formula & symmetry & system & method & volume [Å3/atom] & experiment \\
\hline
D023 TiAl3 & I4/mmm & - & DFT (r2SCAN) & 15.5 & - \\
AlN7Sc6 & R-3 & - & optB86b-vdW & 11.0 & - \\
orthorhombic PRuZr & - & - & r²SCAN+rVV10 & 15.2 & - \\
AgCu2Zn & Cmcm & - & DFT (r2SCAN) & 13.4 & - \\
ordered Hg0.5Mg0.5Se & Pmc2_1 & (001)-plane biaxial strain: +2.4% & PET-OMAD-S+D3(BJ) (machine-learned potential) & 27.1 & - \\
Ag2Ca3Zn & P2/m & - & HSE12 & 26.2 & - \\
Ag2AlZn & Cm & - & DFT (r2SCAN) & 15.9 & - \\
LiO8 & Cm & at 3 GPa & PET-OMAD-S (machine-learned potential) & 9.8 & - \\
ordered In0.4Ga0.4Al0.2P & Imm2 & - & MACE-MPA-0+D3(BJ) (machine-learned potential) & 22.4 & - \\
O5RuTa & P-1 & - & r²SCAN+rVV10 & 11.1 & - \\
B1 HfN & - & - & hybrid DFT (HSE06) & 11.6 & volume 11.53 Å³/atom (diffraction) \\
AsLa6S5 & C2/m & - & DFT (r2SCAN) & 26.2 & - \\
TiPdAu6 & C2/m & -2% uniaxial strain along [100] & EAM (force field) & 16.9 & - \\
C3SbY2 & C2/m & - & r²SCAN+rVV10 & 18.2 & - \\
ordered Ni3Ge0.75Si0.25 & P4/mmm & - & DFT (r2SCAN) & 10.9 & - \\
AgCu3Pt8 & P-4m2 & - & DFT (PBEsol) & 16.2 & - \\
BiBr5ClInRb2 & P1 & - & DFT (r2SCAN) & 39.2 & - \\
GaPPt5 & P4/mmm & - & DFT (PBEsol) & 14.9 & - \\
Cu2Mg3Pb & P4/mmm & - & DFT (LDA) & 17.9 & - \\
MgRh4Sc3 & R-3m & - & DFT (r2SCAN) & 16.1 & - \\
CdSnAsSb & R3m & +3% uniaxial strain along [0001] & hybrid DFT (HSE06) & 32.4 & - \\
HfS6SnZr & R-3 & - & r²SCAN+rVV10 & 22.9 & - \\
Cl6GeRb2 & Fm-3m & - & r²SCAN+rVV10 & 26.3 & - \\
BaMg3Pt2 & C2/m & - & DFT (r2SCAN) & 22.7 & - \\
CF5NS2 & P-1 & at 2 GPa & MACE-MPA-0+D3(BJ) (machine-learned potential) & 13.1 & CF5NS2 (P-1) at ambient pressure: volume 15.72 Å³/atom (diffraction) \\
Cu2GeTe4Zn & I-42m & - & HSEsol & 26.5 & - \\
Rh2ScTe2Yb & P-4m2 & - & DFT (r2SCAN) & 21.6 & - \\
B3Ir3Sc & P6_3/m & - & DFT (r2SCAN) & 12.2 & - \\
Cd6K2Sn3 & P-62m & - & r²SCAN+rVV10 & 28.2 & - \\
Zn4ZrTi3N8 & P3m1 & - & r²SCANh & 11.0 & - \\
SSnSr3 & Pm-3m & - & DFT (LDA) & 33.5 & - \\
BaBr6Ce & Cc & - & r²SCAN+rVV10 & 37.5 & - \\